chalcopyrite LiAlTe$_{2}$, free holes
functional: HSE06+SOC
thermoelectric power at 900 K and a carrier density of 1e+18 cm⁻³: 667 μV K⁻¹
thermoelectric power at 900 K and a carrier density of 1e+19 cm⁻³: 470 μV K⁻¹
thermoelectric power at 900 K and a carrier density of 1e+20 cm⁻³: 281 μV K⁻¹
thermoelectric power at 900 K and a carrier density of 1e+21 cm⁻³: 120 μV K⁻¹

TlUSbO$_{6}$ in Imma
functional: HSE06
theoretical band gap: 3.34 eV

Sc2AgC in R-3m
functional: PBEsol
remark: without LO-TO splitting
highest-frequency Γ mode without LO–TO splitting: 490 cm-1

Ba$_{2}$PdZn$_{6}$Ga in R$\bar{3}$m
functional: r2SCAN
cell volume per atom: 22.3 Å³ per atom

In$_{6}$AlP$_{6}$As in R3m, Sn at the In position (site 1 of 6), 1 in 18
functional: HSE06
remark: doubtful
energy of substitution: 1.60 eV

FeSbTe in P21/c
functional: r2SCAN
mean atoms-in-molecules (AIM) charge on Fe: 0.09 e
mean atoms-in-molecules (AIM) charge on Sb: 0.16 e
mean atoms-in-molecules (AIM) charge on Te: -0.25 e

Mg$_{2}$NiRhP$_{2}$ in Ibam
functional: r2SCAN
net magnetization: 0.00 μB per atom

ScCu2Al2 in I4/mmm
functional: r2SCAN
reflectance dip wavelength: 470 nm
dip reflectance: 49 %

C28H22O2S4 in P21/c, at 1 GPa
functional: HSE06+D3(BJ)
remark: doubtful: the cell isn't fully relaxed
cell volume per atom: 9.9 Å³ per atom
measured: C28H22O2S4 (P21/c) at ambient pressure: volume 10.96 Å³/atom (173 K, diffraction)

MoWAl10 in P321, 2 + 2 superlattice
functional: PET-OMat-S (machine-learned potential)
heat of formation: -0.19 eV atom⁻¹

Y$_{3}$WB$_{7}$ in Cmcm, electron carriers
functional: r2SCAN+SOC
remark: The undoped crystal's own electrons and holes change the coefficient by 10 μV/K or more up to 10²¹ per cm³ at 300 K, up to 10²¹ at 600 K and up to 10²¹ at 900 K, and the second set's often at heavier doping and lower temperature too. Those values hang on the overlap, and on giving electrons and holes the same relaxation time. r2SCAN can close a real gap. HSE06 gives these bands no gap
thermoelectric power at 900 K and a carrier density of 1e+18 cm⁻³: -6 μV K⁻¹
thermoelectric power at 900 K and a carrier density of 1e+19 cm⁻³: -7 μV K⁻¹
thermoelectric power at 900 K and a carrier density of 1e+20 cm⁻³: -10 μV K⁻¹
thermoelectric power at 900 K and a carrier density of 1e+21 cm⁻³: -34 μV K⁻¹

Ag$_{3}$Sn$_{5}$Bi$_{2}$ in P$\bar{3}$m1
functional: r2SCAN+rVV10
density: 7.49 g/cc
energy relative to competing phases: 26 meV per atom
E$_{coh}$: 3.17 eV atom⁻¹
N(E$_{F}$): 0.14 per eV per atom